Calculated properties

HSE06+BSE run on KHSeO3 (potassium biselenite) in P-1 finished: binding energy of the lowest zero-momentum exciton = 1.883 eV, E_opt (first bright exciton) = 4.290 eV, refractive index at λ = 589 nm from the Bethe–Salpeter equation = 1.820
r²SCAN+rVV10 run on Cu2Al2Te3S in C2 finished: stiffness matrix element C11 = 105 GPa, stiffness matrix element C12 = 52.2 GPa, stiffness matrix element C13 = 40.1 GPa, stiffness matrix element C22 = 87.6 GPa, stiffness matrix element C23 = 52.2 GPa, stiffness matrix element C33 = 103 GPa
HSE06 run on SbCoF6 in R-3 finished: maximum spin magnetic moment on a single atom = 2.693 μ_B
r2SCAN run on CuScAs2O7 in C2 finished: abs(C_Q) for Sc = 10.8 MHz, max. NQR freq. (Sc) = 2.32 MHz, electric field gradient (EFG) V_zz at arsenic nuclei = 11.4 ×10²¹ V/m², EFG asymmetry parameter η at the As site = 0.02, abs(C_Q) for As = 85.6 MHz, max. NQR freq. (As) = 42.8 MHz
r²SCAN+rVV10 with HSE06 band edges run on ErAs (100)/Li2Te (111) Schottky contact (remark: this method failed a lab check: a barrier's change between two metals on one substrate; 4f levels left out) finished: n-SBH = 1.69 eV, p-SBH = 1.23 eV
r²SCAN+rVV10 run on HoS (100)/Sb2S3 (100) junction (remark: this method failed a lab check: work of separation) finished: ideal work of separation (W_sep) = 1.04 J m-2
r2SCAN run on MnGaSn in I4/mmm finished: relative change in cell parameter a (%) for a relative volume change of 1% = 0.39, linear strain along c (%) per 1% increase in volume = 0.22
r2SCAN run on In2O3 (diindium trioxide) in C2/m finished: low-frequency dielectric constant = 21.3
r2SCAN run on Pd20Sb7 in R-3 finished: cell volume per atom = 16.6 Å3/atom; vs expt.: volume = 16.22 Å³/atom (diffraction)
r²SCAN+rVV10 shifted to the HSE06 gap run on BiGa2AlSe6 in C2/c finished: calculated absorption edge offset above E_g = 0.20 eV, absorption threshold for vertical transitions at α = 10 μm⁻¹ = 3.04 eV, α at 589 nm (direct transitions only) = 0.00 per μm, maximum theoretical PV efficiency for a 0.5-micrometer-thick absorber (direct absorption only) = 13.1 %
r2SCAN run on La5Pb3S in P63/mcm finished: ρλ along the worst axis = 83.9 ×10⁻¹⁶ Ω m², transport spin polarization = 71 %
HSE06 run on CuCdAl3Sb2Te3 in Imm2 finished: calculated smallest valence-to-conduction band separation at the same k-point = 0.97 eV